Simulation summary

r²SCAN run on TaPd6Ag (P4/mmm, No. 123) finished: shear modulus = 64.0 GPa, Young's modulus = 172 GPa, Poisson ratio = 0.34, density = 12.5 g/cm³, hydrostatic bulk modulus = 181 GPa, universal anisotropy index = 1.3
r2SCAN+rVV10 run on AuCd8Zn7Sn16Sb32 (P-4, No. 81) finished: shear modulus = 20 GPa, Young's modulus = 52 GPa
r²SCAN run on CoSn8 (P-62m, No. 189) finished: shear modulus = 9.0 GPa, Young's modulus = 25.4 GPa, Poisson ratio = 0.42, density = 7.38 g/cm³, hydrostatic bulk modulus = 50.2 GPa, universal anisotropy index = 1.0
r2SCAN+rVV10 run on Ba2Ca2Sb2F (I4/mmm, No. 139) finished: shear modulus = 25.3 GPa, Young's modulus = 62.6 GPa, Poisson ratio = 0.24, density = 4.78 g/cm³, hydrostatic bulk modulus = 39.7 GPa, universal anisotropy index = 0.23
r2SCAN+rVV10 run on BaPdAs (P2_13, No. 198) finished: shear modulus = 20.2 GPa, Young's modulus = 55.3 GPa, Poisson ratio = 0.36, density = 6.88 g/cm³, hydrostatic bulk modulus = 68.2 GPa, universal anisotropy index = 1.1
r²SCAN run on baddeleyite (ZrO2) finished: shear modulus = 92 GPa, Young's modulus = 237 GPa; vs observed: shear modulus 96.5 GPa (monoclinic), Young's modulus 240 GPa (monoclinic, ceramic)
r²SCAN run on Ag10Si4O13 (P-1, No. 2) finished: shear modulus = 15.8 GPa, Young's modulus = 44.1 GPa, Poisson ratio = 0.40, density = 6.32 g/cm³, hydrostatic bulk modulus = 69.6 GPa, universal anisotropy index = 2.1
r2SCAN+rVV10 run on LaY5Sb6 (C2/m) finished: shear modulus = 39.0 GPa, Young's modulus = 97.2 GPa, Poisson ratio = 0.25, density = 5.98 g/cm³, hydrostatic bulk modulus = 63.9 GPa, universal anisotropy index = 1.2
r²SCAN run on orthorhombic La2CoO4 finished: shear modulus = 61 GPa, Young's modulus = 160 GPa
r²SCAN run on BeSi4O9 (Ccc2) finished: shear modulus = 45 GPa, Young's modulus = 109 GPa
r²SCAN run on CuGeSiP3 (Cm, No. 8) finished: shear modulus = 61 GPa, Young's modulus = 150 GPa
r2SCAN+rVV10 run on orthorhombic CaSiN2 finished: shear modulus = 88 GPa, Young's modulus = 221 GPa
r²SCAN run on Zr2TiNiPd3As4 (Pm) finished: shear modulus = 57.0 GPa, Young's modulus = 150 GPa, Poisson ratio = 0.32, density = 7.92 g/cm³, hydrostatic bulk modulus = 135 GPa, universal anisotropy index = 0.19
r²SCAN run on Dy4NiAl (F-43m) finished: shear modulus = 30 GPa, Young's modulus = 77 GPa
r²SCAN run on Na2Au (I4/mcm, No. 140) finished: shear modulus = 12.1 GPa, Young's modulus = 31.5 GPa, Poisson ratio = 0.30, density = 5.40 g/cm³, hydrostatic bulk modulus = 26.2 GPa, universal anisotropy index = 0.75
r²SCAN run on SrAl3Si (I4mm, No. 107) finished: shear modulus = 34.4 GPa, Young's modulus = 87.1 GPa, Poisson ratio = 0.26, density = 3.08 g/cm³, hydrostatic bulk modulus = 60.4 GPa, universal anisotropy index = 0.89
r²SCAN run on Y2Bi12PtRuO24 (R-3) finished: shear modulus = 31 GPa, Young's modulus = 80 GPa
r²SCAN run on YSbO4 (C2/c, No. 15) finished: shear modulus = 81 GPa, Young's modulus = 207 GPa
r²SCAN run on AgSeS (P2/m, No. 10) finished: shear modulus = 11.1 GPa, Young's modulus = 31.4 GPa, Poisson ratio = 0.41, density = 5.24 g/cm³, hydrostatic bulk modulus = 55.6 GPa, universal anisotropy index = 1.2
r²SCAN run on Cu2CdGeS4 (I-42m) finished: shear modulus = 30 GPa, Young's modulus = 79 GPa
r²SCAN run on Ba2ZnO3 (C2/c, No. 15) finished: shear modulus = 36.7 GPa, Young's modulus = 95.9 GPa, Poisson ratio = 0.31, density = 6.17 g/cm³, hydrostatic bulk modulus = 80.9 GPa, universal anisotropy index = 0.47
r²SCAN run on KYSiS4 (P2_1, No. 4) finished: shear modulus = 16 GPa, Young's modulus = 41 GPa
r²SCAN run on Heusler Cu2HfAl finished: shear modulus = 59 GPa, Young's modulus = 155 GPa
r²SCAN run on Hf5TaC6 (C2/m, No. 12) finished: shear modulus = 211 GPa, Young's modulus = 498 GPa
r2SCAN+rVV10 run on La8As3Te4Se (R-3m, No. 166) finished: shear modulus = 35.9 GPa, Young's modulus = 91.2 GPa, Poisson ratio = 0.27, density = 6.37 g/cm³, hydrostatic bulk modulus = 65.5 GPa, universal anisotropy index = 1.9
r²SCAN run on Sr2MnRh3As4 (P-4m2, No. 115) finished: shear modulus = 37.7 GPa, Young's modulus = 100 GPa, Poisson ratio = 0.33, density = 7.25 g/cm³, hydrostatic bulk modulus = 100 GPa, universal anisotropy index = 0.45
r²SCAN run on LaRhIrSnP (P4/nmm, No. 129) finished: shear modulus = 69.3 GPa, Young's modulus = 181 GPa, Poisson ratio = 0.30, density = 10.3 g/cm³, hydrostatic bulk modulus = 153 GPa, universal anisotropy index = 0.27
r²SCAN run on Rb3TlO3 (P2_1/c, No. 14) finished: shear modulus = 10.2 GPa, Young's modulus = 27.8 GPa, Poisson ratio = 0.36, density = 5.27 g/cm³, hydrostatic bulk modulus = 33.2 GPa, universal anisotropy index = 1.3
r²SCAN run on Ti2CoNiPt2Zn2 (P-4m2) finished: shear modulus = 52.4 GPa, Young's modulus = 144 GPa, Poisson ratio = 0.37, density = 11.1 g/cm³, hydrostatic bulk modulus = 187 GPa, universal anisotropy index = 4.5
r2SCAN+rVV10 run on CrVO4-type InPO4 finished: shear modulus = 59 GPa, Young's modulus = 148 GPa
r²SCAN run on Sc3CoCu2 (Cmmm, No. 65) finished: shear modulus = 42.8 GPa, Young's modulus = 112 GPa, Poisson ratio = 0.30, density = 5.37 g/cm³, hydrostatic bulk modulus = 95.3 GPa, universal anisotropy index = 0.37
r²SCAN run on C40 TiSi2 (P6222) finished: shear modulus = 129 GPa, Young's modulus = 301 GPa; vs observed: TiSi2 (Fddd): shear modulus 116.9 GPa (single crystal, Hill average of Nakamura's measured elastic constants), Young's modulus 264 GPa (293 K)